Simulation summary

Formula; Symmetry; Functional; Fe spin magnetic moment m_s [Bohr magnetons]; measured
SrFe2As2; I4/mmm; r2SCAN+D3; 2.82; ordered moment = 1.01 μB (for Fe, in the slightly orthorhombic phase below 205 K, at 1.5 K, by neutron diffraction, on a powder)